| Compound | Space group | System | measured | Method | Remark | Mean atomic volume [Å³/atom] |
|---|---|---|---|---|---|---|
| tetragonal In2AuZr | P4/mmm, #123 | - | - | MACE-MPA-0 (machine-learned potential) | - | 21.0 |
| rhombohedral AlRuBi2O6 | R-3, #148 | +1% biaxial strain in the (0001) plane | - | MACE-MPA-0 (machine-learned potential) | - | 12.2 |
| rhombohedral Al2HgCaBr8 | R-3, #148 | - | - | r2SCAN+rVV10 | - | 31.6 |
| Ba2YGaTe5 | Cmc21 | - | volume = 34.73 Å³/atom (153 K, diffraction) | revPBE | - | 38.0 |
| orthorhombic Pt3Ir | Cmmm, #65 | - | - | DFT-LDA | - | 14.5 |
| monoclinic AuNd2P2O | C2/m, #12 | - | volume = 19.65 Å³/atom (293 K, diffraction) | DFT (r2SCAN) | - | 20.2 |
| trigonal ZnMg2CdS4 | P3m1, #156 | P3m1 order with 10% unlike pairs | - | hybrid DFT (HSE06) | - | 22.7 |
| tetragonal NbNa2RbO4 | I-42m, #121 | - | - | DFT (r2SCAN) | - | 16.8 |
| TlI3 | Pnma | - | - | r2SCAN+rVV10 | - | 39.4 |
| monoclinic PuPbCs2Se4 | P2/m, #10 | - | - | r2SCAN+rVV10 | - | 34.0 |
| WTaGeSi3 | Cm | - | - | hybrid DFT (HSE06) | - | 14.3 |
| Fr5TlBr6 | C2/m | - | - | r2SCAN+rVV10 | - | 47.2 |
| trigonal ZrMgTeO6 | P312, #149 | - | - | DFT (r2SCAN) | - | 12.1 |
| orthorhombic ZnCaSi | Cmcm, #63 | - | - | HSEsol | - | 20.7 |
| cubic K2SiC | Fd-3m, #227 | - | - | hybrid DFT (HSE06) | - | 33.3 |
| B2 NiTi | - | - | NiTi (P21/m): volume = 13.68 Å³/atom (diffraction) | DFT (r2SCAN) | - | 13.4 |
| orthorhombic AlErGe | Cmcm, #63 | - | - | DFT (r2SCAN) | - | 19.7 |
| cubic U3CdCs4O12 | Im-3m, #229 | - | - | DFT (r2SCAN) | - | 17.0 |
| hexagonal CeSF | P63/mmc, #194 | - | CeSF (P4/nmm): volume = 18.45 Å³/atom (diffraction) | DFT (PBEsol) | - | 17.9 |
| hexagonal PtCaGe | P63/mmc, #194 | - | PtCaGe (Pnma): volume = 19.59 Å³/atom (diffraction) | r2SCAN+SOC | - | 21.4 |
| tetragonal In3CuCa | I4mm, #107 | - | - | DFT (r2SCAN) | - | 23.7 |
| monoclinic BiLaCl6 | C2/m, #12 | - | - | r2SCAN+rVV10 | - | 31.0 |
| tetragonal ThCe4N5H4 | I-4, #82 | - | - | DFT (r2SCAN) | - | 14.6 |
| La3CuO6 | P2/m | - | - | MS-PBEl | - | 15.1 |
| orthorhombic V3CP | Cmcm, #63 | - | - | DFT (r2SCAN) | - | 11.2 |
| tetragonal Fe5S4 | I4/m, #87 | - | - | PET-OMat-S (machine-learned potential) | - | 13.1 |
| orthorhombic SnAg2BaTe4 | I222, #23 | - | - | OFR2 | - | 33.0 |
| trigonal Zn2Au2LaCd | P-3m1, #164 | +1.5% uniaxial strain along [11-20] | - | DFT (r2SCAN) | - | 20.8 |
| tetragonal NiCoFeMn | I-4m2, #119 | - | - | DFT (PBEsol) | doubtful | 10.6 |
| tetragonal SnPd5Y | P4/mmm, #123 | - | - | DFT (PBEsol) | - | 17.5 |
| triclinic Sc6La17CaO36 | P1, #1 | - | - | DFT (r2SCAN) | - | 16.4 |
| orthorhombic Mo13Ta3 | Amm2, #38 | - | - | DFT (r2SCAN) | - | 16.0 |